First-principles data

When a (100)-oriented surface of Ag₃(SeO₄)F [P-43m, No. 215] is calculated with DFT-r2SCAN (remark: may be polar), the surface energy is 0.62 J/m2.

We ran HSE06 + spin-orbit coupling on tantalum triselenide [P2₁/m, No. 11] and found that its Seebeck coefficient S of the undoped material at 300 K along the principal axis of lowest conductivity is 121 μV/K, its Seebeck coefficient S of the undoped material at 600 K along the principal axis of lowest conductivity is 134 μV/K and its Seebeck coefficient S of the undoped material at 900 K along the principal axis of lowest conductivity is 104 μV/K.

We ran DFT-r2SCAN on Ag₆ZnIn [R-3, No. 148] and found that its Re(ε) at 633 nm is -19 and its dielectric loss factor ε″ at 633 nm wavelength is 13.

We ran r²SCAN+rVV10 on La₈Ge₃AsTe₄ [R-3m, No. 166] and found that its unsigned quadrupole coupling constant (QCC) of As is 10.8 MHz and its highest ν_NQR(As) is 5.40 MHz.

When non-crystalline Hf₀.₅₆Si₀.₂₉Sc₀.₁₅Ox is calculated with r²SCAN+rVV10 (remark: a learned potential made the glass), the specific mass is 6.50 g/cc.

When the (001) surface of CrNi4 [I4/m] (6.9 Å film) is calculated with MACE-MPA-0 (machine-learned potential), the surface energy is 2.72 J/m2.

When TiRh₃ [Pm-3m, No. 221] is calculated with DFT-r2SCAN, the imaginary dielectric function ε2 (interband only) at 3 eV is 29 and the imaginary dielectric function ε2 (interband only) at 5 eV is 6.5.

When MnO(OH) [Pnma] is calculated with r²SCAN+U, the shear modulus is 58.0 GPa, the Young modulus is 145 GPa, the Poisson coefficient is 0.25, the volumetric mass density is 4.12 g/cc, the bulk modulus −V(∂P/∂V) is 90.2 GPa and the AU is 0.78. When it is measured, the density is 4140 kg/m³ (groutite, α) and the bulk modulus is 84 GPa (powder, energy-dispersive XRD in a multi-anvil press).

We ran a fit to the RPA's screening (on r²SCAN's bands) on Cd₄ZnTe₅ [I-4, No. 82] and found that its inverse screening length is 1.14 Å⁻¹.

When V_In in In₃GaP₄ [P-43m, No. 215] is calculated with DFT-HSE06, the trap level Et − Ev (+3/+1) is 0.37 eV, the trap depth Ec − Et (+3/+1) is 1.20 eV, the trap level Et − Ev (+1/-3) is 1.15 eV and the trap depth Ec − Et (+1/-3) is 0.42 eV.

When Ga_Pt (site 1 of 2) in TiPt₄Se₁₀ [P-3m1, No. 164] (1 in 12) is calculated with rVV10, the substitutional energy is -0.20 eV.

We ran G0W0@r²SCAN on Ni₃RhGa₄ [R3, No. 146] and found that its τe at 2 eV (G₀W₀) is 8.8 fs, its electron λ_inel (2 eV, G₀W₀) is 4.0 nm, its electron λ_inel (5 eV, G₀W₀) is 2.3 nm, its τh at 2 eV (G₀W₀) is 2.9 fs and its G0W0 hole inelastic mean free path at 2 eV is 0.3 nm.

We ran DFT-r2SCAN on ScRu₅Ga₆ [Immm, No. 71] and found that its partial DOS of Sc 3d states at EF per eV and Sc atom is 0.76, its partial DOS of Ru 4d states at EF per eV and Ru atom is 0.61, its partial DOS of Ga 4s states at EF per eV and Ga atom is 0.030 and its partial DOS of Ga 4p states at EF per eV and Ga atom is 0.14.

When Lu(OH)2Cl [P21/m] is calculated with r²SCAN+rVV10, the 1s-projected electron count per H site in the occupied bands is 0.3, the DOS-weighted average of E − E_VBM over occupied H 1s states is -5.72 eV, the 3p-projected electron count per Cl site in the occupied bands is 5.5 and the DOS-weighted average of E − E_VBM over occupied Cl 3p states is -1.48 eV.

We ran r²SCAN+U on La2Np2O9 [P-1] and found that its Np–O nearest-neighbor distance is 1.84 Å and its La–O nearest-neighbor distance is 2.40 Å.

When U₄RhGa₁₂ [Im-3m, No. 229] is calculated with DFT-r2SCAN, the Rh–Ga nearest-neighbor distance is 2.50 Å, the Ga–Ga nearest-neighbor distance is 2.80 Å and the U–Ga nearest-neighbor distance is 3.04 Å.

We ran DFT-r2SCAN on La₁₂GeSi₆ [Im-3, No. 204] and found that its magnetic moment per atom is 0.00 μB per atom.

We ran r²SCAN with HSE06 band edges on a vanadium interstitial in Zn₄V₂O₉ [P2₁, No. 4] (remark: further charges may be stable) and found that its zero-phonon line for electron capture in charge state +4 is 2.34 eV, its relaxation energy E_rel (electron capture, initial charge +4) is 0.79 eV and its vertical emission energy for radiative electron capture by the +4 state is 1.56 eV.

We ran DFT-r2SCAN on HfRh2Si2 [I4/mmm] and found that its partial DOS of Hf 5d states at EF per eV and Hf atom is 0.63, its partial DOS of Rh 4d states at EF per eV and Rh atom is 0.31 and its partial DOS of Si 3p states at EF per eV and Si atom is 0.14.

When Sr2Ca2La4In7Sn [R-3m] (far pair) is calculated with DFT-HSE06 (remark: doubtful: it includes the strain energy of another functional's geometry), the pair interaction energy E_int (negative values indicate attraction) is -0.056 eV.

We ran DFT-r2SCAN on In₅GaF₈ [I-4, No. 82] and found that its Kurtz–Perry effective second-harmonic generation coefficient dKP is 2.84 pm/V, its maximum second-order NLO coefficient d for co-polarized fundamental and SH waves is 3.88 pm/V and its Miller δ is 0.077 pm/V.

We ran HSE06 + spin-orbit coupling on p-type carriers in SrZrGe₂O₇ [C2, No. 5] and found that its maximum power factor divided by relaxation time at 300 K is 11 ×10¹⁰ W/(m K² s), its maximum power factor divided by relaxation time at 600 K is 17 ×10¹⁰ W/(m K² s) and its maximum power factor divided by relaxation time at 900 K is 17 ×10¹⁰ W/(m K² s).

When Ti₂W₂Co₂NiPt [Cmmm, No. 65] (-1% biaxial strain in the (001) plane) is calculated with DFT-PBEsol, the V/N is 13.1 Å3/atom.

We ran DD-RSH-CAM on Na₂H₄InO₄Cl [P4/nmm, No. 129] and found that its theoretical direct gap Eg,dir is 7.669 eV.